Calculations on triclinic BiGd3O7 in No. 2 with r²SCAN and HSE06 yield an electronic permittivity of 4.32, an ionic permittivity of 13.8, a refractive index of 2.08, a birefringence of 0.052, a reflectance below the gap of 0.123 and an electronic polarisability of 19.8 Å³ per formula unit.

With r²SCAN with independent particles and HSE06's gap, where absorption reaches 1 per μm, we obtain for skutterudite CoAs3 (at the r²SCAN equilibrium geometry) a calculated optical gap of 0.71 eV. Experimentally, CoAs3 (Im-3) has a band gap of 0.25 eV (thermal gap, approximate).

With r²SCAN, we obtain for orthorhombic CrNi2S4 in No. 74 a states at the Fermi level of 0.36 per eV per atom.

Calculations on tetragonal ZnGeAs2 in No. 115 with r²SCAN yield a shear modulus of 43.1 GPa, a Young's modulus of 107 GPa, a Poisson ratio of 0.24, a density of 5.31 g/cm³, a hydrostatic bulk modulus of 69.8 GPa and a universal anisotropy index of 0.47. In the lab, ZnGeAs2 (chalcopyrite, I-42d) shows a density of 5.32 g/cm³.

Calculations on Rb2VO(P2O7) in P212121 with r²SCAN+U yield an elastic constant (C11) of 81.6 GPa, an elastic constant (C12) of 21.0 GPa, an elastic constant (C13) of 18.4 GPa, an elastic constant (C22) of 62.0 GPa, an elastic constant (C23) of 27.7 GPa and an elastic constant (C33) of 38.9 GPa.

Calculations on hexagonal La3LiGeS7 in No. 173 with r²SCAN yield a formation energy of -1.94 eV per atom.

Calculations on a (110) slab of tetragonal GaFeZr4 in No. 124 (9.1 Å thick film) with N12 yield a work function of 2.89 eV.

Calculations on trigonal NiPd4Co5 in No. 156 (uniaxially strained by -1% along [1-100]) with EAM (force field) yield an energy relative to the unstrained cell of 0.643 meV/atom and a uniaxial stress, positive in tension of -1.609 GPa.

Calculations on orthorhombic Sn4Ag4Ho3 in No. 71 with r²SCAN yield an absorption of a small sphere in water (400 to 700 nm) of 11 μm²/μm³ and an absorption of a small sphere in water (700 to 1350 nm) of 5.0 μm²/μm³.

With r²SCAN and r²SCAN+rVV10, we obtain for tetragonal C24H20BNa in No. 121 a largest Pockels coefficient of 0.17 pm/V, a largest n3r of 0.82 pm/V and a largest n3r over the permittivity along the field of 0.27 pm/V.

With r²SCAN+U, we obtain for tetragonal MoMg2O4 in No. 91 a net magnetic moment of 0.00 μB per atom.

Calculations on rhombohedral AlLaO3 with r²SCAN yield a bulk modulus of 201 GPa. In experiments on it, the bulk modulus is 177 GPa (rhombohedral perovskite, XRD).

With r²SCAN, we obtain for Ca2La3Si3O13 in P63/m a hole mass (in the ab plane) of 18 m_e and a hole mass (along c) of 2.5 m_e.

With r²SCAN, we obtain for triclinic KBiI3O10H in No. 2 an electron mass (at 3° from the normal to the bc plane) of 1.1 m_e, an electron mass (at 4° from b) of 1.4 m_e and an electron mass (at 5° from the normal to the ab plane) of 5.4 m_e.

Calculations on orthorhombic In3TiHf2 in No. 65 with r²SCAN yield a log moment slope with log volume of 2.83 and a hydrostatic bulk modulus of 102 GPa.

Calculations on monoclinic AuPdTeO6 in No. 15 with r²SCAN yield a calculated least direct gap of 0.35 eV and a calculated band gap with spin-orbit coupling of 0.23 eV.

Calculations on Ba3BN3 in P4/mmm with r²SCAN with spin–orbit coupling (remark: The undoped crystal's own electrons and holes change the coefficient by 10 μV/K or more up to 10¹⁸ per cm³ at 600 K and up to 10¹⁹ at 900 K, and the second set's often at heavier doping and lower temperature too. Those values hang on the gap, and on giving electrons and holes the same relaxation time. r2SCAN usually makes a gap too narrow. HSE06 gives these bands a gap of 1.31 eV) yield a undoped Seebeck coefficient (a, 600 K) of -216 μV/K, a undoped Seebeck coefficient (a, 900 K) of -168 μV/K and a undoped Seebeck coefficient (c, 600 K) of -528 μV/K.

Calculations on tetragonal Co2CsP2 in No. 139 with BLYP yield a density of states within about 0.2 eV of the Fermi level of 0.688 states/eV per atom.

With r²SCAN, we obtain for hexagonal ScAgO2 in No. 194 a percent change of axes for 1 percent of volume (a) of 0.41 and a percent change of axes for 1 percent of volume (c) of 0.18.

With LDA, we obtain for hexagonal Ni5Re in No. 189 a calculated band gap of 0.00 eV.

With HSE06+D3(BJ), we obtain for Ga4Te3Se in Pm (+3% shear strain between [100] and [010]) a calculated smallest direct gap of 1.039 eV, an energy relative to the unstrained cell of 2.599 meV/atom and a shear stress of 1.005 GPa.

With r²SCAN, we obtain for gamma-P3N5 (under 16 GPa pressure) a lattice constant a of 2.578 Å, a lattice constant b of 12.44 Å, a lattice constant c of 4.203 Å, a density of 4.016 g/cm³, a mean distance to the nearest neighbour of 1.640 Å and a shortest distance from N to its first shell of neighbours of 1.564 Å. As measured, P3N5 (Imm2) has a = 2.613 Å (powder XRD, on the paper's own axes). As measured, P3N5 (γ, Imm2) at ambient pressure has a density of 3.65 g/cm³.

Calculations on orthorhombic AlZnCa3 in No. 63 with r²SCAN yield a quadrupole coupling size (Al) of 0.817 MHz and a highest NQR line (Al) of 0.243 MHz.

Calculations on Pnma Nb2C(100) on Pmc21 ScAlN2(100) [wurtzite (11-20)] with r²SCAN+rVV10 (remark: this method failed a lab check: work of separation) yield a work of separation of 2.58 J/m².